Y$_{4}$Al$_{2}$P (space group C2/m, No. 12)
functional: r²SCAN
yttrium 4d density of states at the Fermi energy per eV per yttrium atom: 0.87
aluminum 3p density of states at the Fermi energy per eV per aluminum atom: 0.36
phosphorus 3p density of states at the Fermi energy per eV per phosphorus atom: 0.069

amorphous AlTiLaO$_{x}$ (Al:Ti:La = 61:29:10)
functional: r²SCAN+rVV10
remark: a learned potential made the glass
high-frequency relative permittivity (ε$_{∞}$): 3.77
static permittivity ε$_{s}$: 15.1

Ru$_{2}$AgCu$_{5}$ (space group P3m1, No. 156)
functional: HSE06
calculated energy band gap: 0.0 eV

Ni$_{2}$Si (space group P$\bar{6}$2m, No. 189)
functional: PBEsol
average volume per atom: 11 Å³/atom
expt.: Ni2Si (P63/mmc): volume 10.51 Å³/atom (diffraction)

La2Mg3Pd2 (space group C2/m)
functional: r²SCAN
absorptive part of the interband relative permittivity at 3 eV: 7.8
absorptive part of the interband relative permittivity at 5 eV: 6.4

hexagonal Cr$_{2}$AlC(0001) on rhombohedral RbTmO$_{2}$(10$\bar{1}$4), fit 2
functional: r²SCAN+rVV10
shortest interatomic distance across the interface: 2.06 Å
interface dipole (ID): 3.65 eV

Zr$_{2}$Ir$_{3}$PtSi$_{4}$ (space group P$\bar{4}$m2, No. 115)
functional: r²SCAN
ρλ along the worst axis: 27.4 ×10⁻¹⁶ Ω m²

P-62m Pd2Si(10-10) on P63/m Nb3Se4(10-10)
functional: r²SCAN+rVV10
shortest interatomic distance across the interface: 2.55 Å
contact potential difference (CPD): 1.01 eV

Ti$_{6}$IrN$_{4}$ (space group Cmcm, No. 63)
functional: r²SCAN
bare Drude plasma energy: 3.28 eV
minimum principal-axis bare plasma energy ħω_p,min: 2.66 eV
energy of the lowest-lying plasmon: 11.95 eV
plasmonic figure of merit −ε′/ε″ at 633 nm: 0.05
solar absorptance of an opaque sample: 41 %
light transmittance τ$_{v}$ of a 10 nm layer: 24 %

Na$_{2}$LaAcSe$_{4}$ (space group P2/m, No. 10)
functional: r²SCAN+rVV10
average volume per atom: 29 Å³/atom

Sn$_{2}$GeSe$_{3}$ (space group C2/m, No. 12), C2/m order
functional: vdW-DF-cx
remark: doubtful: it includes the strain energy of another functional's geometry
ΔH$_{f}$: -0.4 eV atom⁻¹

BiGaAsO6 (space group P-31c)
functional: HSE06
calculated E$_{g}$ (with SOC): 0.00 eV

tetragonal AgInSe$_{2}$, silver antisite on the indium site (AgIn)
functional: HSE06
charge-state transition level (-/2-) referenced to the VBM: 0.78 eV
charge-state transition level (-/2-) under the CBM: 0.15 eV

K2CaCu2Cl6 (space group C2/m)
functional: r²SCAN+rVV10
distance between the nearest copper and chlorine atoms: 2.21 Å
distance between the nearest calcium and chlorine atoms: 2.70 Å
distance between the nearest potassium and chlorine atoms: 3.09 Å

ScAg/β-Ga$_{2}$O$_{3}$(001)
functional: r²SCAN with HSE06 band edges
remark: this method failed its lab check
hole injection barrier: 4.32 eV

AuAg$_{4}$In (space group P2/m, No. 10)
functional: HSE03
near-Fermi-level density of states (DOS, window half-width ≈ 0.4 eV): 0.281 states/eV per atom